According to MACE-MPA-0 (machine-learned potential), MoCu [P4/mmm, #123] has a lowest optical phonon at the zone centre (negative if imaginary) of 141.6 cm⁻¹. At the r2SCAN+D3 level, CdHfTeO6 [R3] shows a formation energy of -2.06 eV per atom. At the DFT-PBEsol level, OsSe2 [P42/mnm] shows a density of states within about 0.2 eV of the Fermi level of 0.336 states/eV per atom. According to DFT-PBEsol, Zn2SeTe [P-4m2] (-2.4% biaxial strain in the (001) plane) has a lattice constant a of 4.046 Å, a lattice constant c of 5.998 Å, a density of 5.705 g/cm³, a mean distance to the nearest neighbour of 2.486 Å, a shortest distance from Se to its first shell of neighbours of 2.453 Å and a longest distance from Se to its first shell of neighbours of 2.453 Å. According to DFT (r2SCAN), Pb2ZnTeO6 [R-3, #148] has an electronic permittivity of 5.48, a lowest optical vibration at Γ of -36 cm⁻¹ and a highest vibration at Γ, with the longitudinal shift of 711 cm⁻¹. At the DFT (r2SCAN) level, MgCd2TeO6 [R3, #146] shows an electronic permittivity by r2SCAN of 3.95. At the r2SCAN+rVV10 level, CaSnO2F2 [P21/c, #14] shows a net magnetic moment of 0.00 μB per atom. At the LDA against the same mixture level, fluorite-type CuAl2 [Fm-3m] (compare: mixture) shows an energy in LDA above the mixture of its competing phases of -57 meV per atom. According to PBEsol on HSE06 bands + spin-orbit coupling, GaBP2 [R3m, #160] (biaxial ε_∥ = +1%, (0001) plane) has an electron mobility at 300 K (mean over directions) of 421.5 cm²/(V s), an electron mobility at 300 K (in the strained plane, on average) of 407.1 cm²/(V s), an electron mobility at 300 K (normal to the strained plane) of 450.1 cm²/(V s), a hole mobility at 300 K (mean over directions) of 509.3 cm²/(V s), a hole mobility at 300 K (in the strained plane, on average) of 646.7 cm²/(V s) and a hole mobility at 300 K (normal to the strained plane) of 234.6 cm²/(V s). At the DFT (r2SCAN) level, BaPd2Cd3 [P6/mmm, #191] shows a density of 8.29 g/cm³, a cohesive energy of 2.75 eV/atom and a states at Fermi level of 0.60 per eV per atom. At the DFT-PBE level, Zr2MoRh3 [R-3m] (+3% biaxial strain in the (0001) plane) shows a theoretical band gap of 0.00 eV. Experiment gives Al0.75Ga0.25N (alloy, wurtzite, P63mc) a band gap of 5.25 eV (film, 300 K, deep-UV photoluminescence). According to HSE06@PBE, GaAl3N4 [P-4m2] (+2% uniaxial strain along [001]) has a theoretical band gap of 4.46 eV.